ScTi2TaC4 (I4/mmm); r2SCAN; perceptual lightness L*: 73; CIELAB a*: -1; b* value: 3; C* value in CIELAB color space: 3
NiPdAg2O4 (P2/m, #10), +2% biaxial (001) strain at constant perpendicular cell length; r2SCAN; frequency of the lowest Γ-point optical mode (negative values denote imaginary frequencies): 31.70 cm-1
LaCu2In (Pmma, #51); r2SCAN; electronic DOS at the Fermi energy: 0.73 per eV per atom
Sr2RuCu3Ge4 (P-4m2); r2SCAN; volume: 18.5 Å³ per atom
Y3CS2 (Immm); r2SCAN; intraband plasma frequency: 4.16 eV; √⟨v_F²⟩: 7.34 ×10⁵ m/s; interconnect figure of merit ρλ: 21.3 ×10⁻¹⁶ Ω m²; minimum plasma energy ħω_p: 3.80 eV; largest principal plasma frequency: 4.61 eV; best-axis ρλ: 18.4 ×10⁻¹⁶ Ω m²
AuGe5Te4 (Cm, #8); r2SCAN+rVV10; number of electrons in occupied 5d states per Au atom: 9.6; centroid of the occupied Au 5d PDOS (EF = 0): -4.66 eV; number of electrons in occupied 4s states per Ge atom: 1.8; centroid of the occupied Ge 4s PDOS (EF = 0): -7.73 eV; number of electrons in occupied 4p states per Ge atom: 2.3; centroid of the occupied Ge 4p PDOS (EF = 0): -3.82 eV
Hf2Pt2GaSb (I-42d, #122), mobile holes (h⁺); HSE06 + SOC; thermoelectric power at 300 K and a carrier density of 1e+18 cm⁻³: 527 μV/K; thermoelectric power at 300 K and a carrier density of 1e+19 cm⁻³: 331 μV/K; thermoelectric power at 300 K and a carrier density of 1e+20 cm⁻³: 150 μV/K; thermoelectric power at 300 K and a carrier density of 1e+21 cm⁻³: 41 μV/K
Ca3CoIrO6 (C2/c, #15); r2SCAN+U; shortest Ir–O bond length: 1.99 angstrom; shortest Co–O bond length: 2.07 angstrom; shortest Ca–O bond length: 2.31 angstrom
Ca3Zn7Ga4 (C2/m, #12); r2SCAN; Ca 3d contribution to N(EF) in states per eV per Ca atom: 0.40; Zn 3d contribution to N(EF) in states per eV per Zn atom: 0.010; Ga 4s contribution to N(EF) in states per eV per Ga atom: 0.033; Ga 4p contribution to N(EF) in states per eV per Ga atom: 0.46
yttrium nickel borocarbide (I4/mmm, #139); r2SCANh; θD: 543 K; vs experiment: Debye temperature 537 K (calorimetric, specific heat)
Ca2RuIrSn4 (Amm2, #38); r2SCAN; Fermi-level DOS including spin-orbit effects: 0.44 per eV per atom
amorphous In57Ga33Sn10 oxide; r2SCAN+rVV10 (remark: a learned potential made the glass); mass density: 6.36 g/cm3